HSE06 gives Zn3BeS4 (Pmm2) a calculated least direct gap of 3.88 eV.
HSE06 gives InCd2AgSe4 (I-4) a calculated least direct gap of 1.15 eV.
HSE06 predicts that orthorhombic Cu2BaSe2 has a calculated least direct gap of 1.69 eV. When it is measured, the optical gap is 1.8 eV (roughly, at room temperature, by optical transmission and diffuse reflectance, on a polycrystal).
r²SCANh gives Pb2ZrTiO6 (PZT 50/50) (I4mm) a calculated least direct gap of 3.86 eV, a density of 8.00 g/cm³ and an energy above competing phases of 35 meV/atom.